Ba2LaNbO6 (I4/m)
functional: MACE-MPA-0 (machine-learned potential)
V/N: 16.7 Å³/atom
expt.: Ba2LaNbO6 (C2/m): volume = 15.61 Å³/atom (300 K, diffraction)

Ge2Sb2Se5 (P-3m1), P-3m1 order with 29% unlike pairs
functional: r²SCAN+rVV10
V/N: 24.9 Å³/atom

AsSe2 (C2/m), at 4 GPa
functional: PET-MAD-S 1.6+D3(BJ) (machine-learned potential)
V/N: 22.2 Å³/atom

CsIn4As3S2 (P-4m2)
functional: r²SCAN+rVV10
V/N: 28.8 Å³/atom

In3Se4S (Cm)
functional: r²SCAN+rVV10
V/N: 25.9 Å³/atom

Ti3GaC (Pm-3m), +1.5% biaxial strain in the (001) plane
functional: r2SCAN
V/N: 14.6 Å³/atom

Mo2SeTe3 (Pm), +3% uniaxial strain along [100]
functional: r²SCAN+D3(BJ)
V/N: 25.0 Å³/atom

ZrFe2GeC (Cmcm)
functional: r2SCAN
V/N: 13.2 Å³/atom

2H-WTe2 (P6_3/mmc)
functional: rVV10
V/N: 26.6 Å³/atom

KCuCrCl6 (C2)
functional: r²SCAN+U+rVV10
V/N: 25.2 Å³/atom

K3CuCd2F9 (C2/m)
functional: r²SCAN+U
V/N: 15.3 Å³/atom

Sr2CaAlWN5 (P-1)
functional: r2SCAN
V/N: 16.1 Å³/atom

MgPt2Al5 (Immm)
functional: r2SCAN
V/N: 17.1 Å³/atom

chalcopyrite BeSiP2
functional: HSE12
V/N: 16.5 Å³/atom

BaMg2H6 (P4/mmm)
functional: PET-OMAD-S (machine-learned potential)
V/N: 13.6 Å³/atom

Fe4Al3 (I4/mmm), +3% uniaxial strain along [001]
functional: PET-OMat-S (machine-learned potential)
V/N: 12.6 Å³/atom

UPdSn (P6_3/mmc)
functional: r2SCAN
V/N: 20.9 Å³/atom

SrMg2TeO6 (R-3), at 5 GPa
functional: PBEsol
V/N: 12.3 Å³/atom

TiTa2VC4 (P2/m)
functional: r2SCAN
V/N: 10.4 Å³/atom

Hf2Pb (I4/mcm)
functional: PET-OMAD-S (machine-learned potential)
V/N: 22.7 Å³/atom

Sn2CSi (P-6m2)
functional: HSE12s
V/N: 21.2 Å³/atom

wolframite InTaO4
functional: MS0
V/N: 12.2 Å³/atom
expt.: volume = 11.98 Å³/atom (diffraction)

fcc Ar (Fm-3m)
functional: r²SCAN+D3(BJ)
V/N: 37.1 Å³/atom

MgCuF4 (P2_1/c)
functional: HSE06
V/N: 11.3 Å³/atom